{"compound": "C2 Cr3", "space_group": "Pnma, No. 62", "system": "neutral Cr monovacancy, Cr-rich growth conditions, 4c site at fractional coordinates (0.02, 0.25, 0.1)", "method": "r2SCAN", "energy of formation [eV]": 1.98}
{"compound": "Hf1 S2", "space_group": "R-3m, No. 166", "method": "HSE06", "calculated bandgap [eV]": 1.77, "lab value": "Hf1 S2 (1T octahedral layered, P-3m1): band gap 1.96 eV"}
{"compound": "DyZrN2", "space_group": "R-3m", "method": "r2SCAN", "ρ_calc [g cm⁻³]": 8.92, "E_compound − E_competing phases [meV per atom]": -9, "DOS at the Fermi level [per eV per atom]": 0.23}
{"compound": "Sn2 Zr3", "space_group": "P4/mbm, No. 127", "method": "r2SCAN", "resistivity × MFP, worst axis [×10⁻¹⁶ Ω m²]": 21.7}
{"compound": "C18H12Br2S4", "space_group": "P21/c, No. 14", "method": "r2SCAN+rVV10 shifted to the HSE06 gap", "calculated excess of the optical onset over the energy gap [eV]": 0.24, "optical absorption edge at 10 μm⁻¹ (direct transitions only) [eV]": 2.50, "α_direct at λ = 589 nm [per μm]": 0.00}
{"compound": "I6 Te1 Tl2", "space_group": "P21/c, No. 14", "method": "BLYP", "remark": "it relaxed far from the starting structure", "a [Å]": 8.538, "length of lattice vector b [Å]": 9.273, "unit-cell parameter c [Å]": 15.722, "angle between the a and c axes [°]": 121.54, "lab value": "a = 7.765, b = 8.174, c = 13.756 Å (X-ray powder diffraction, on the paper's own axes)"}
{"compound": "Ag1 Li5", "space_group": "P-62m, No. 189", "method": "MACE-MPA-0 (machine-learned potential)", "remark": "without LO-TO splitting", "highest phonon wavenumber at q = 0 (without LO–TO splitting) [cm^-1]": 348}
{"compound": "2H-VSe2", "space_group": "P63/mmc, No. 194", "method": "r2SCAN+rVV10", "maximum sphere-projected spin moment [Bohr magnetons]": 1.05}
{"compound": "Al1 Cu2 Ga1 O4", "space_group": "P-3m1, No. 164", "method": "r2SCAN", "shear modulus G [GPa]": 76.0, "elastic modulus [GPa]": 200, "Poisson ratio (ν)": 0.32, "ρ_calc [g cm⁻³]": 5.75, "B [GPa]": 173, "elastic anisotropy index Aᵁ": 2.4}
{"compound": "Cr1 Mo4 Nb5", "space_group": "P4/mmm, No. 123", "method": "r2SCAN", "electronic DOS at the Fermi energy [per eV per atom]": 0.70}
{"compound": "Cl12 Cu5 Pd1", "space_group": "P-1, No. 2", "method": "r2SCAN+rVV10", "convex hull distance ΔE_hull [meV per atom]": 9, "cohesive energy of the solid [eV per atom]": 3.05, "ρ_calc [g cm⁻³]": 3.62}
{"compound": "Mg2 Sr2 Zn1", "space_group": "C2/c, No. 15", "method": "r2SCAN", "stiffness coefficient c46 [GPa]": 2.5}
{"compound": "Ba1 N2 Zr1", "space_group": "P4/nmm, No. 129", "system": "temp. 600 K", "method": "r2SCAN", "cubic-to-harmonic force ratio in percent at classical thermal displacements": 19, "percentage share of four-phonon interactions in the scattering of heat-conducting phonons": 19, "off-diagonal contribution to lattice thermal conductivity in percent": 12}
{"compound": "HP2-SiS2", "space_group": "P21/c", "system": "at 300 K", "method": "r2SCAN", "phononic part of the thermal conductivity [W m-1 K-1]": 3.3, "lattice thermal conductivity κ_l in the absence of isotopic disorder [W m-1 K-1]": 3.3, "κ_lat (grain size 100 nm) [W m-1 K-1]": 2.3, "phonon thermal diffusivity D_ph [mm²/s]": 2.2, "C_V [MJ/(m³ K)]": 1.48, "C_v-weighted anharmonic phonon linewidth as % of frequency": 0.70}
{"compound": "B6 Cd4 O13", "space_group": "I-43m, No. 217", "method": "r2SCAN", "r2SCAN band gap before spin-orbit correction [eV]": 2.97}
{"compound": "zincospiroffite (Zn2Te3O8)", "method": "r2SCAN", "m*_h (10° off [10−1]) [mₑ]": 3.7, "hole eff. mass (b direction) [mₑ]": 5.5, "m*_h (14° off [101]) [mₑ]": 10}
{"compound": "Rb1 S4 Tl1 W1", "space_group": "P21/m, No. 11", "method": "r2SCAN+rVV10", "avg. Bader charge (Rb) [e]": 0.82, "avg. Bader charge (Tl) [e]": 0.70, "avg. Bader charge (W) [e]": 1.80, "avg. Bader charge (S) [e]": -0.83}
{"compound": "monoclinic InNbO4", "system": "Nb antisite on the In site", "method": "DD-RSH-CAM", "300 K emission peak width (FWHM) for capture of a VBM hole by the +1 charge state [eV]": 0.74}
{"compound": "amorphous Ta59Hf18Zr18Si5 oxide", "method": "r2SCAN+rVV10", "remark": "a learned potential made the glass", "density d [g cm⁻³]": 7.27}
{"compound": "As1 Li1 N2", "space_group": "I-42d, No. 122", "method": "r2SCAN+rVV10", "average volume per atom [Å^3/atom]": 10.8}
{"compound": "Al1 Bi2 In4 P3", "space_group": "I-4m2, No. 119", "method": "r2SCAN", "bulk modulus B_0 [GPa]": 54}
{"compound": "zinc blende GaAs", "system": "interstitial H (H(i)) diffusion, 1+ charge state", "method": "HSE06", "3D migration energy barrier E_m [eV]": 0.69}
{"compound": "crystalline Ir on top of amorphous ZrO2, with 7 O/nm² at the interface", "method": "r2SCAN with HSE06 band edges", "remark": "a learned potential made the glass; doubtful", "φ_Bp [eV]": 2.138}
{"compound": "Cr1 Pt5", "space_group": "P4/mmm, No. 123", "method": "optB88-vdW", "E_f [eV per atom]": -0.11}